DFT results

Calculations on amorphous Si-Y-O-N (cation ratio Si:Y = 95:5, N/(N+O) = 0.24) with r2SCAN (remark: a learned potential made the glass) yield a formation energy of -2.422 eV/atom. Calculations on Ti2Ta3W2 in C2/m with r2SCAN yield a resistivity times mean free path along worst axis of 13.9 ×10⁻¹⁶ Ω m². With r²SCAN0, we obtain for NaCl-type SmS (4f states included as valence states) a formation energy of -2.54 eV per atom. As measured, it has a formation enthalpy of -431 kJ/mol (cubic, 298 K). Calculations on LaY2Ni4Al2 in C2/m, #12 with r2SCAN yield an electron phonon coupling lambda of 0.41, a three lowest branches share of lambda of 23 %, a superconducting temperature of 0.31 K, a superconducting temperature anisotropic of 0.47 K, a superconducting temperature by McMillan's formula of 0.37 K and a superconducting temperature by Allen and Dynes formula of 0.37 K. Calculations on YMg5Pd6 in P2/m with r2SCAN yield an elastic constant (C44) of 46.7 GPa, an elastic constant (C55) of 4.5 GPa, an elastic constant (C66) of 51.0 GPa, an elastic constant (C15) of -0.4 GPa, an elastic constant (C25) of 0.8 GPa and an elastic constant (C35) of -0.3 GPa. Calculations on Li4Cu3O6 in Cm with r2SCAN yield an electrons per atom (filled shells, Cu 3d) of 9.1, a band centre from the Fermi level (filled shells, Cu 3d) of -3.56 eV, an electrons per atom (filled shells, O 2p) of 5.2 and a band centre from the Fermi level (filled shells, O 2p) of -3.71 eV. Calculations on Rb2Pt3Se2S2 in Cmmm (2 + 2 superlattice) with MS2 yield an electron effective mass of 0.83 electron masses. Calculations on Ti4NbO5 in C2/m, #12 (spin-orbit: if heavy) with isotropic Eliashberg theory in r²SCAN yield a superconducting temperature by isotropic Eliashberg theory in r2SCAN, with any correction for spin-orbit coupling of 11.5 K. Calculations on UO2 in Fm-3m with r²SCAN+U shifted to the HSE06 gap yield a refractive index at long wavelengths of 2.24, an electronic permittivity of 5.03, a refractive index at 589 nm of 2.36, an onset of direct absorption at 1 per μm of 2.47 eV, a computed onset above band gap of 0.00 eV and an onset of direct absorption at 10 per μm of 3.17 eV. Experiment gives it a refractive index of 2.35 (fluorite) and an electronic permittivity of 5.1 (optical reflectivity). With r2SCAN, we obtain for LiMgGaAlPbBi in P4/mmm a volume of 23.5 Å³ per atom. With HSE03+SOC, we obtain for a 2D sheet of HfTeSe4 in C2/m, #12 (2 ML) (remark: doubtful) an electron effective mass of 0.16 electron masses. Calculations on C14H15ClO2 in P21, #4 with r²SCAN+rVV10 yield an elastic constant (C46) of 1.1 GPa. With PBEsol, we obtain for Hf4CuGeC2 in P-6m2, #187 (remark: doubtful: the average over energy may be far from the value at the Fermi level itself, and can even change the other way) a density of states within about 0.2 eV of the Fermi level of 0.481 states/eV per atom. Calculations on Na3DyBi2Se6 in C2/m with r²SCAN+rVV10 yield a hole mass (at 4° from a) of 0.29 m_e, a hole mass (along b) of 0.81 m_e and a hole mass (at 4° from the normal to the ab plane) of 1.5 m_e. Calculations on TiNiRhGa in I-4m2, #119 with r2SCAN yield a field gradient Vzz (Ti) of -0.24 ×10²¹ V/m², a field gradient's asymmetry (Ti) of 0.00, a quadrupole coupling size (Ti) of 1.42 MHz, a highest NQR line (Ti) of 0.305 MHz, a field gradient Vzz (Ni) of -3.52 ×10²¹ V/m² and a field gradient's asymmetry (Ni) of 0.00. Calculations on KSn3As3 in Pnma with r²SCAN+rVV10 shifted to the HSE06 gap yield a refractive index at 589 nm (along a) of 4.08, a refractive index at 589 nm (along b) of 5.18 and a refractive index at 589 nm (along c) of 4.42.